Computed values

We ran HSE06 on ordered BaSe₀.₅S₀.₅ (I4₁/amd) and found that its calculated smallest direct gap is 2.92 eV and its calculated band gap in the presence of spin-orbit coupling is 2.82 eV. When ordered Cd₀.₂Zn₀.₈Se (I4̄m2) is calculated with HSE06, the calculated smallest direct gap is 2.17 eV. In the lab, Cd0.2Zn0.8Se (alloy, zincblende, F-43m) shows a band gap of 2.37 eV (film, 300 K, spectroscopic ellipsometry). When GaPSe₂S₂ (P1) is calculated with HSE06, the calculated smallest direct gap is 3.27 eV and the calculated band gap in the presence of spin-orbit coupling is 2.70 eV. When RbNa₂TiF₆ (Pnnm) is calculated with HSE06, the calculated smallest direct gap is 3.24 eV. We ran HSE06 on C₄H₁₈Cl₄CoN₈O₄ (P2₁/c) and found that its calculated smallest direct gap is 4.75 eV. When Tl₄PbTe₃ (I4/mcm) is calculated with LAK, the calculated smallest direct gap is 0.77 eV. Measurements on it find a band gap of 0.19 eV (tetragonal, single crystal, ellipsometry / UV-vis diffuse reflectance). When SiCl₂ (Cmcm) is calculated with HSE06, the calculated smallest direct gap is 2.90 eV. When CuC₁₀O₂N₂H₈S₂ (P1̄) is calculated with HSE06, the calculated smallest direct gap is 2.86 eV. We ran HSE06 on C₁₁H₂₀N₂O₂ (Pc) and found that its calculated smallest direct gap is 6.02 eV and its calculated band gap in the presence of spin-orbit coupling is 6.02 eV. We ran HSE06 on Li₂Dy₂ZrS₆ (C2/m) (remark: 4f levels left out) and found that its calculated smallest direct gap is 2.97 eV. When Pb2NpCl8 (C2/m) is calculated with HSE06, the calculated smallest direct gap is 3.15 eV. When Hg₂SiTe₄ (I4̄) is calculated with HSE06, the calculated smallest direct gap is 1.26 eV, the calculated band gap in the presence of spin-orbit coupling is 0.98 eV and the calculated SOC-corrected minimum direct gap is 0.98 eV.